Calculated properties

fluorite-type PtGa2 (Fm-3m), on the lattice of AuGa2
functional: r²SCAN
density of states within about 0.2 eV of the Fermi energy: 0.414 states/eV per atom
mean magnitude of the group velocity on the Fermi surface: 9.942 10⁵ m/s

TaTe2 (P63/mmc)
functional: LDA (VWN)
density of states within about 0.2 eV of the Fermi energy: 0.761 states/eV per atom

molybdomenite (PbSeO3)
functional: r²SCAN
highest Γ-point phonon frequency without LO–TO splitting: 793 1/cm
dominant Raman peak position (120–400 cm⁻¹ window): 120 1/cm
scattering efficiency S of the strongest band at Raman shifts from 120 to 400 cm⁻¹: 143.3 10⁻⁹ per cm and steradian
Raman efficiency summed over all non-longitudinal modes between 120 and 400 cm⁻¹: 397.1 10⁻⁹ per cm and steradian
area of the most intense Raman band in the 120–400 cm⁻¹ range as a percentage of the full-spectrum area: 10 %

CsLaS2 (R-3m)
functional: DD-r2SCANH with spin-orbit coupling
Eg^dir − Eg (DD-r2SCANH): 0.19 eV

Sm2MnVO6 (P21/c), double counting: following, kelvin: 1200
functional: PBEsol+DMFT at 1200 K, paramagnetic
remark: 4f levels left out; 4f moments left out
DMFT spectral gap in the paramagnetic state: 0.7 eV
maximum persistent local magnetic moment along one axis in the paramagnetic state (DMFT): 4.8 μ_B
largest equal-time local moment ⟨m_z²⟩^(1/2) from dynamical mean-field theory (DMFT): 4.78 μ_B

CaEuNH (P63mc)
functional: BEEF-vdW
mass density: 5.00 g/cc

chlorargyrite (AgCl)
functional: vdW-DF-cx
V/N: 20.6 Å³ per atom
lab value: volume = 21.33 Å³/atom (diffraction)

BeZnS2 (P3m1), -3% biaxial strain in the (0001) plane
functional: GGA-PBEsol
V/N: 15.9 Å³ per atom